Calculated properties

According to r2SCAN+rVV10 with HSE06 band edges, tetragonal niobium dioxide (100)/rhombohedral copper indium oxide (01-12) has a valence band offset (NbO2 relative to CuInO2) of 0.52 eV and a conduction band offset (NbO2 relative to CuInO2) of 0.35 eV.
According to LDA, C4 Cl4 S3 (No. 2) (at 2 GPa) has a mean atomic volume of 17.0 A^3/atom. In experiments on C4 Cl4 S3 (P-1) at ambient pressure, the volume is 21.18 Å³/atom (180 K, diffraction).
According to r2SCAN+U, Cs2NaMnF6 (I4/mmm) has a hull distance of 0.0 meV atom⁻¹ and a theoretical density of 4.57 g cm⁻³.
At the PET-OMat-S (machine-learned potential) level, B6 La1 (No. 221) (on the lattice of CaB6) shows a bulk modulus of 173 GPa. In experiments on unstrained B6 La1 (Pm-3m), the bulk modulus is 163.2 GPa (single crystal, 300 K, from measured elastic constants, sound velocity).
According to r2SCAN, Cu1 In1 Ir1 Sc1 (No. 216) has a real relative permittivity (n² − k²) at 633 nm of -0.13 and an ε″(633 nm) of 13.
At the r2SCAN level, B2 Mg3 Rh4 (No. 10) shows a D(E_F) of 0.30 per eV per atom.
At the r2SCAN level, Ge2 In3 La3 Ru1 (No. 189) shows an unscreened plasma energy of the conduction electrons of 2.29 eV, a lowest unscreened intraband plasma energy over electric-field directions of 2.16 eV, an energy of the lowest plasmon mode of 13.07 eV, a fraction of incident sunlight absorbed by an opaque specimen of 49 %, a daylight transmittance of a 10 nm film of 19 % and a width of the hyperbolic region of 0.00 eV.
At the r2SCAN level, Ca5 F1 O12 V3 (No. 2) shows a hull distance of 0.0 meV atom⁻¹, a cohesive energy E_c of 6.04 eV atom⁻¹ and a theoretical density of 3.32 g cm⁻³.
At the r2SCAN+rVV10 level, Cl2 Te3 (No. 14) shows an elastic tensor component C44 of 13.4 GPa, an elastic tensor component C55 of 9.3 GPa, an elastic tensor component C66 of 8.9 GPa, an elastic tensor component C15 of 1.5 GPa, an elastic tensor component C25 of -2.0 GPa and an elastic tensor component C35 of 3.4 GPa.
At the r2SCAN+U level, MgMnV(PO4)2F2 (P1) shows a maximum spin moment within an atomic sphere of 4.09 μ_B.
At the r2SCAN+rVV10 with HSE06 band edges level, Zr_{Sc} in Bi1 Sc1 Te3 (No. 160) (in the growth that favours it most) shows a defect formation energy at mid-gap of 0.52 eV.
According to r2SCAN, a Rb2 Se4 Zn3(001) slab (No. 72) (remark: may be polar) has a surface energy σ of 0.90 J/m^2.